* TlIr(SO4)2 in P-3: r²SCAN formation enthalpy -1.22 eV/atom
* orthorhombic ZnPd$_2$SiO$_5$ in P222$_1$: r²SCAN formation enthalpy -1.58 eV/atom
* tetragonal Zr$_2$Al in I4/mcm: r²SCAN formation enthalpy -0.36 eV/atom
* orthorhombic Rb$_2$KNaO$_2$ in Ibam: r²SCAN formation enthalpy -1.15 eV/atom
* monoclinic AgGe$_2$P$_3$ in Cc: PBEsol formation enthalpy 0.00 eV/atom
* Li4PaO5 in I4/m: r²SCAN formation enthalpy -2.56 eV/atom
* monoclinic Be$_9$Si$_3$N$_{10}$ in Pm: r²SCAN+rVV10 formation enthalpy -1.32 eV/atom
* tetragonal BaAu$_2$SnGe in P4/nmm: r²SCAN formation enthalpy -0.58 eV/atom
* monoclinic La$_2$Zn$_3$Hg$_3$Si$_2$ in C2: AM05 (remark: doubtful: it includes the strain energy of another functional's geometry) formation enthalpy -0.42 eV/atom
* monoclinic CrIrCo in P2$_1$/m: MACE-MPA-0 (machine-learned potential) formation enthalpy -0.09 eV/atom
* orthorhombic AgInTe$_2$ (silver indium telluride) in Pmn2$_1$: SOGGA (remark: doubtful: it includes the strain energy of another functional's geometry) formation enthalpy -0.12 eV/atom [observed: AgInTe2 (I-42d): formation enthalpy -115.1 kJ/mol (powder, 298 K, solid-state EMF at 420-489 K)]
* orthorhombic RuIrO$_4$ in Cmmm: r²SCAN+rVV10 formation enthalpy -1.12 eV/atom
* hexagonal CaRh$_6$Sn$_3$Si in P-6m2: r²SCAN formation enthalpy -0.65 eV/atom
* hetaerolite (zinc manganite): r²SCAN+U formation enthalpy -1.97 eV/atom [observed: formation enthalpy -1337 kJ/mol (hetaerolite, 298.15 K)]
* trigonal SrIr$_2$P$_2$ in P3$_2$21: HSE06 formation enthalpy -1.07 eV/atom
* Rb2MgNiH6 in P-3m1: r²SCAN formation enthalpy -0.26 eV/atom
* orthorhombic SrSc$_2$Te$_4$ in Pnma: r²SCANh formation enthalpy -1.67 eV/atom
* TaW3SSe7 in P3m1: HSE06+D3(BJ) (remark: doubtful: it includes the strain energy of another functional's geometry) formation enthalpy -0.71 eV/atom
* monoclinic ICl (iodine monochloride) in P2$_1$/c: r²SCAN formation enthalpy -0.21 eV/atom [observed: formation enthalpy -8.03 kcal/mol (298 K)]
* Nb2PtTe7 in C2/m: r²SCAN+D4 formation enthalpy -0.47 eV/atom
* 2H-vanadium ditelluride: r²SCAN+rVV10 formation enthalpy -0.41 eV/atom
* trigonal Sr$_8$Zr$_2$Ta$_{19}$Fe$_{19}$Co$_2$Sb$_{21}$S$_8$ in P3m1: r²SCAN formation enthalpy -0.67 eV/atom
* rhombohedral Cs$_2$PdNp$_3$O$_{12}$ in R-3m: r²SCAN formation enthalpy -2.49 eV/atom
* tetragonal BaBiO$_2$I in I4mm: r²SCAN formation enthalpy -1.97 eV/atom